formula	space group	case	experiment	theory	remark	result
Mn2B2Si	Cmmm	-	-	PBEsol+DMFT	-	γ 8.615 mJ/(mol K²)
CuCl3	C2/m	-1.2% uniaxial deformation along [001]	-	PBEsol+DMFT	-	γ 13.944 mJ/(mol K²)
Sc3S4	C2/m	-	-	r2SCAN	-	vibrational entropy at 50 K 7.7 J/(mol K); vibrational entropy at 100 K 40.6 J/(mol K); vibrational entropy at 200 K 117.6 J/(mol K); vibrational entropy at 298 K 176.4 J/(mol K); vibrational entropy at 600 K 291.2 J/(mol K); vibrational entropy at 1000 K 378.7 J/(mol K)
Sc2MgAu4Al	R-3m	-	-	r2SCAN	-	ΔE_hull 31 meV per atom; energy of cohesion 4.14 eV per atom; DOS(EF) 0.43 per eV per atom; γ_bare 8.16 mJ/(mol K²); mass density 10.73 g cm⁻³; ΔHf (incl. SOC) -0.780 eV per atom
MgRuGe	Pnma	-	-	r2SCAN	-	ΔE_hull 38 meV per atom; energy of cohesion 4.30 eV per atom; DOS(EF) 0.41 per eV per atom; γ_bare 2.85 mJ/(mol K²); mass density 6.74 g cm⁻³
LaTi3NbN5	Pmmn	-	-	r²SCAN, harmonic	-	high-to-low edge ratio of the lowest-lying vibrational band gap at the r2SCAN level (1 if no gap opens) 1; E_ZPE (r2SCAN) 64.1 meV per atom; entropy of lattice vibrations at 298 K at the r2SCAN level 188 J/(mol K)
ScCaCF	Pmmn	-	-	PET-MAD, harmonic, at constant volume, on a structure that the potential relaxed and DFT didn't	-	lattice specific heat Cv at 298 K (harmonic phonons, ML potential) 84.0 J/(mol K)
Y2CdGe2	P4/mbm	-	-	r2SCAN	-	ΔE_hull 0.0 meV per atom; energy of cohesion 4.23 eV per atom; DOS(EF) 0.29 per eV per atom; γ_bare 3.40 mJ/(mol K²); mass density 6.47 g cm⁻³
In6TeO12	R-3	-	-	r2SCAN	-	vibrational entropy at 50 K 27 J/(mol K); vibrational entropy at 100 K 101 J/(mol K); vibrational entropy at 200 K 255 J/(mol K); vibrational entropy at 298 K 388 J/(mol K); vibrational entropy at 600 K 674 J/(mol K); vibrational entropy at 1000 K 906 J/(mol K)
SnIn3Ag4	Pmm2	-	-	r2SCAN	-	ΔE_hull 68 meV per atom; energy of cohesion 2.73 eV per atom; DOS(EF) 0.29 per eV per atom; γ_bare 5.52 mJ/(mol K²); mass density 8.71 g cm⁻³; ΔHf (incl. SOC) 0.016 eV per atom
Al3Cu2La	P6/mmm	-	-	r2SCAN	-	ΔE_hull 0.0 meV per atom; energy of cohesion 4.23 eV per atom; DOS(EF) 0.30 per eV per atom; γ_bare 4.26 mJ/(mol K²); mass density 5.45 g cm⁻³
Fe80B15Cr5 glass	-	-	-	r2SCAN	a learned potential made the glass	phonon entropy at 300 K 3.14 k_B per atom; zero-point energy 45.6 meV per atom
Ho2SbO2	I4/mmm	-	-	r2SCAN	4f levels left out	ΔE_hull 0.0 meV per atom; DOS(EF) 0.12 per eV per atom; γ_bare 1.45 mJ/(mol K²); mass density 8.38 g cm⁻³; ΔHf (incl. SOC) -3.023 eV per atom
CuPd6Mn	Fm-3m	-	-	r2SCAN	-	ΔE_hull 26 meV per atom; energy of cohesion 4.17 eV per atom; DOS(EF) 1.00 per eV per atom; γ_bare 18.80 mJ/(mol K²); mass density 10.81 g cm⁻³
CrCu2S4	P-42m	-	-	r²SCAN+rVV10	-	vibrational entropy at 50 K 21.0 J/(mol K); vibrational entropy at 100 K 59.5 J/(mol K); vibrational entropy at 200 K 133.0 J/(mol K); vibrational entropy at 298 K 189.7 J/(mol K); vibrational entropy at 600 K 302.4 J/(mol K); vibrational entropy at 1000 K 389.2 J/(mol K)
BaRhZn3	C2/m	-	-	r2SCAN	-	ΔE_hull 57 meV per atom; energy of cohesion 2.72 eV per atom; DOS(EF) 0.51 per eV per atom; γ_bare 5.95 mJ/(mol K²); mass density 6.64 g cm⁻³
Ru2Mo	C2/m	-	-	r²SCAN, harmonic, at constant volume	-	Cv (r2SCAN, harmonic, T = 298 K) 70.2 J/(mol K)
ordered Sr0.5Ca0.5S	R-3m	-	-	PET-OMAD-S (machine-learned potential)	-	minimum optical phonon frequency ω_min at the Γ point (imaginary modes negative) 129.2 cm⁻¹; average linear CTE at 300 K 12.23 ppm/°C; α⊥c(300 K) 12.18 ppm/°C; αc at 300 K 12.33 ppm/°C; macroscopic Grüneisen parameter at 300 K 1.283; heat capacity at 300 K under constant pressure 47.46 J/(mol K)
NiCo2PdGe2	P3m1	-	-	PBEsol+DMFT	-	γ 12.432 mJ/(mol K²)
orthorhombic KClO4	-	-	heat capacity = 112.4 J/(mol K) (298.15 K, evaluated compilation)	r2SCAN	-	constant-volume heat capacity at 50 K 40.8 J/(mol K); constant-volume heat capacity at 100 K 64.2 J/(mol K); constant-volume heat capacity at 200 K 85.2 J/(mol K); constant-volume heat capacity at 298 K 102.0 J/(mol K); constant-volume heat capacity at 600 K 129.6 J/(mol K); constant-volume heat capacity at 1000 K 141.6 J/(mol K)
AlCo4Y	F-43m	-	-	r2SCAN	-	ΔE_hull 122 meV per atom; energy of cohesion 4.58 eV per atom; DOS(EF) 1.12 per eV per atom; γ_bare 15.84 mJ/(mol K²); mass density 6.98 g cm⁻³
hexagonal TbO3H3	-	-	standard entropy = 128.37 J/(mol K) (hexagonal, 298 K)	r2SCAN	-	vibrational entropy at 50 K 7.0 J/(mol K); vibrational entropy at 100 K 24.5 J/(mol K); vibrational entropy at 200 K 67.9 J/(mol K); vibrational entropy at 298 K 106.4 J/(mol K); vibrational entropy at 600 K 193.9 J/(mol K); vibrational entropy at 1000 K 266.7 J/(mol K)
Sn2Hf6Si	P-62m	-	-	r2SCAN	-	ΔE_hull 0.0 meV per atom; energy of cohesion 6.04 eV per atom; DOS(EF) 0.33 per eV per atom; γ_bare 7.02 mJ/(mol K²); mass density 11.78 g cm⁻³; ΔHf (incl. SOC) -0.554 eV per atom
amorphous Ti50Hf33Al17 oxide	-	-	-	r²SCAN+rVV10	a learned potential made the glass	phonon entropy at 300 K 2.09 k_B per atom; zero-point energy 75.3 meV per atom